Cu3Pd3Se8 in R-3m | r²SCAN | imaginary dielectric function ε2 (interband only) at 3 eV: 7.2 | imaginary dielectric function ε2 (interband only) at 5 eV: 3.8
lithium zinc germanate (Li2ZnGeO4) in Pmn2_1 | r²SCAN (remark: without LO-TO splitting) | ω_max(Γ): 762 cm-1
ZnGaSn in I4mm | r²SCAN | DOS at the Fermi level (SOC included): 0.37 per eV per atom
CaMg3Rh in P2_1/m | r²SCAN | imaginary dielectric function ε2 (interband only) at 3 eV: 7.3 | imaginary dielectric function ε2 (interband only) at 5 eV: 2.6
(101) Ti4Pt5Zn surface in P4/mmm, film thickness 11.1 Å | vdW-DF2 | workfunction: 4.61 eV
stannite Cu2ZnGeS4 in I-42m | PBEsol (remark: without LO-TO splitting) | ω_max(Γ): 368 cm-1
BaMg2F7 in Cmmm | r²SCAN | E above hull: 97 meV atom⁻¹ | energy of cohesion: 4.64 eV/atom | mass density: 4.08 g/cm³
glassy SiN (atomic ratio Si:N = 63:37, 2.482 g/cm3) | r2SCAN+rVV10 (remark: a learned potential made the glass) | constant-volume specific heat (harmonic approximation, 500 K): 0.910 J/g·K | constant-volume specific heat (harmonic approximation, 600 K): 0.957 J/g·K
Ag2MnSiSe4 in I-4 | PBEsol+DMFT | maximum dynamically screened moment of a d shell in the paramagnetic state: 4.794 Bohr magnetons | largest instantaneous d-electron local moment: 4.816 Bohr magnetons
beta-HgS in F-43m, +3% biaxial strain in the (001) plane, other dimensions held | Stillinger-Weber (force field) | ΔE vs. the undeformed cell: 20.06 meV atom⁻¹ | mean biaxial stress (tension positive): 4.038 GPa
sanmartinite (zinc tungstate) | vdW-DF2 (remark: without LO-TO splitting) | ω_max(Γ): 836 cm-1 [experiment: highest zone-centre phonon 906.9 cm⁻¹ (Raman scattering)]
Ni4GeB in C2/c | r²SCAN | formation energy per atom: -0.24 eV/atom
Y2ScCu6 in P6/mmm | r²SCAN | unscreened Drude plasma energy: 5.35 eV | lowest unscreened intraband plasma energy over electric-field directions: 4.49 eV | position of the lowest plasmon resonance: 12.48 eV | negative of the ratio of the real to the imaginary part of the permittivity at 633 nm: 1.5 | solar absorptivity of the opaque material: 30 % | T_vis of a 10 nm film: 48 %
Hf4S7Se, 2D sheet | SCAN+rVV10 | E_vac − E_CBM: 5.15 eV
C4Br4S3 in P-1, P = 2 GPa | r2SCAN+D3(BJ) | cell volume per atom: 20.3 Å3/atom
NaSc2HfTaN5 in Cm | r²SCAN | mass density: 7.95 g/cm³ | ΔE vs. competing phases: 40 meV atom⁻¹ | energy of cohesion: 6.46 eV/atom | DOS at the Fermi level: 0.16 per eV per atom
glassy sodium silicon aluminum oxide (Si/(Na+Si+Al) = 0.34, Al/(Na+Si+Al) = 0.32) | r2SCAN+rVV10 (remark: a learned potential made the glass) | Born effective charge averaged over Al atoms: 2.53 e | Born effective charge averaged over Na atoms: 1.07 e | Born effective charge averaged over O atoms: -1.64 e | Born effective charge averaged over Si atoms: 2.96 e
Rb2PdMoS4 in Fddd | r2SCAN+rVV10 | formation energy per atom: -1.02 eV/atom
Ag7SnSe6 in R3 | r²SCAN | electron occupation of the 4d subshell per silver atom: 9.8 | Ag 4d-band center vs. EF (occupied states): -3.78 eV | electron occupation of the 5s subshell per tin atom: 1.4 | Sn 5s-band center vs. EF (occupied states): -7.42 eV | electron occupation of the 5p subshell per tin atom: 2.0 | electron occupation of the 4p subshell per selenium atom: 4.7
Y6C3OS2 in C2/m | r²SCAN | shortest Y–C distance: 2.45 Å | shortest Y–O distance: 2.65 Å | shortest Y–S distance: 2.74 Å
V3Mo5 in Im-3m | r²SCAN | formation energy per atom: -0.12 eV/atom
Ba2MnMoO6 in Fm-3m | AK13 (remark: doubtful: the result may owe much to the strain of another method's geometry) | highest spin magnetic moment among all atomic sites: 4.265 Bohr magnetons [experiment: ordered moment 3.87 μB (for Mn, 1.5 K, neutron powder diffraction)]
ScRu6Ga5 in Cmmm | r²SCAN | G: 96.4 GPa | tensile modulus: 250 GPa | Poisson coefficient: 0.30 | mass density: 9.93 g/cm³ | K: 204 GPa | universal anisotropy: 0.15
Rb2LiCoF6 in Immm | r2SCAN+U | cell volume per atom: 13.6 Å3/atom